First-principles data

Within HSE06, As1 B2 P1 (P4̄m2) ((100) plane strained biaxially by +1.5%) is found to have a calculated bandgap of 1.7 eV.
Within r²SCAN, Al1 In1 Sc3 (Cmcm) is found to have a calculated bandgap of 0.0 eV.
Within rVV10, Au4Se4BrCl3 (P1) is found to have a polycrystalline transverse sound velocity of 1.165 km/s and an elastic-constant Debye temperature TD of 128.9 K.
Within r²SCAN + spin-orbit coupling, Co1 Cr1 S2 (P4̄m2) is found to have a magnetocrystalline anisotropy coefficient of -0.58 MJ/m³ and a magnetocrystalline anisotropy energy of -0.13 meV per magnetic atom.
Within r²SCAN, Pt1 Si1 V1 (Pnma) is found to have a Vzz at the V nucleus of -1.68 ×10²¹ V/m², an EFG asymmetry parameter η at the V site of 0.73, a magnitude of e²qQ/h at the V site of 2.11 MHz, a highest V NQR frequency of 0.427 MHz, a Vzz at the Si nucleus of 1.63 ×10²¹ V/m² and an EFG asymmetry parameter η at the Si site of 0.29.
Within r²SCAN+rVV10, CH6GeI3N3 (P21/c) is found to have a Vzz at the Ge nucleus of 2.54 ×10²¹ V/m², an EFG asymmetry parameter η at the Ge site of 0.28, a magnitude of e²qQ/h at the Ge site of 12.0 MHz, a highest Ge NQR frequency of 1.99 MHz, a Vzz at the C nucleus of 2.70 ×10²¹ V/m² and an EFG asymmetry parameter η at the C site of 0.02.
Ag1 Al1 Se2 (Pmn2₁) was studied in PBEsol, where its volume per atom equals 24 Å³ per atom. Experiment gives Ag1 Al1 Se2 (I-42d) a volume of 23.83 Å³/atom (diffraction).
The (01-12) surface of Rb4CdBr6 (R-3c) (ending in Br over Rb, from the bulk band edges) was studied in HSE06, where its surface ionization potential equals 7.7 eV.
Within r²SCAN+U, Ca2 Cr1 O6 Ta1 (P2₁/c) is found to have an E above hull of 0.0 meV atom⁻¹, a theoretical density of 5.92 g/cc and a spin-orbit-corrected formation energy per atom of -3.203 eV atom⁻¹.
Within MS-PBEl, Cu3 Mg2 Si1 (R3̄m) is found to have a DOS near EF (about ±0.2 eV) of 0.251 states/eV per atom.
Within PBEsol+D3, Ag1 F6 Rb2 Tl1 (C2/m) (+2% [100] uniaxial strain, lateral dimensions fixed) is found to have a calculated bandgap of 1.0 eV.
TlCr3O8 (C2/m) was studied in HSE06, where its calculated bandgap equals 3.0 eV.
Within HSE06 + spin-orbit coupling, free carriers (electrons) in Rb2 Te5 (C2/m) is found to have a peak relaxation-time-normalized power factor at 300 K of 32 ×10¹⁰ W/(m K² s), a peak relaxation-time-normalized power factor at 600 K of 72 ×10¹⁰ W/(m K² s) and a peak relaxation-time-normalized power factor at 900 K of 100 ×10¹⁰ W/(m K² s).
Within r²SCAN, Pt2 Sr3 Zn3 (Cmcm) is found to have a hyperbolic spectral bandwidth Δ(ħω) of 0.00 eV and an absorptive part ε2 of the interband dielectric function averaged from 800 to 2500 nm of 33.
Within r²SCAN + spin-orbit coupling, p-type transport in chalcopyrite CdSiP₂ is found to have a maximum PF/τ at 300 K with a Seebeck coefficient of at least 100 μV/K in magnitude of 29 ×10¹⁰ W/(m K² s).
The neutral point defect V(Pt) (site 1 of 5) in Ga1 Pt12 Y3 (P4/mmm) (32-atom supercell) was studied in PBEsol, where its DOS near EF (about ±0.4 eV) equals 0.597 states/eV per atom.
Within r²SCAN+rVV10 with HSE06 band edges, cubic BaZrO₃(100) grown on orthorhombic Na₃AgO₂(110) is found to have a valence band offset ΔEv (positive if lower in Na₃AgO₂) of -1.47 eV and a conduction band offset ΔEc (positive if lower in Na₃AgO₂) of 0.914 eV.
Ba2 Ga4 Pd1 Zn3 (P4̄m2) was studied in r²SCAN, where its Ga 4s orbital occupancy per atom equals 1.5, its centre of gravity of the occupied Ga 4s states with respect to the Fermi energy equals -6.00 eV, its Ga 4p orbital occupancy per atom equals 2.8 and its centre of gravity of the occupied Ga 4p states with respect to the Fermi energy equals -2.31 eV.
BaTeS2 (Imm2) was studied in r²SCAN and r²SCAN+rVV10, where its highest infrared-active longitudinal optical mode frequency equals 358 1/cm.
C₈H₁₀ (Pbca) ((100) plane strained biaxially by -3%) was studied in r²SCAN+D3(BJ), where its strain energy Es equals 0.679 meV atom⁻¹ and its half-trace of the in-plane stress tensor (compression negative) equals -0.396 GPa.
CaFeNiAs2 (I-4m2) was studied in r²SCAN, where its Vzz at the Ca nucleus equals -0.50 ×10²¹ V/m², its EFG asymmetry parameter η at the Ca site equals 0.26, its magnitude of e²qQ/h at the Ca site equals 0.492 MHz, its highest Ca NQR frequency equals 0.105 MHz, its Vzz at the Fe nucleus equals 3.18 ×10²¹ V/m² and its EFG asymmetry parameter η at the Fe site equals 0.07.
Within r²SCAN with HSE06 band edges, the point defect Liᵢ in C3 Sc4 (I4̄3d) (in the growth environment that most promotes this defect) is found to have an E_form (EF at midgap) of 3.10 eV.
Al6 Mo3 Si4 (P6₃/mmc) was studied in r²SCAN, where its bulk modulus equals 138 GPa.
Within r²SCAN, InSiGe2C3N (Pm) (on the lattice of GaSiGe2C3N) is found to have a reciprocal of the direction-averaged inverse hole effective mass of 0.576 m₀.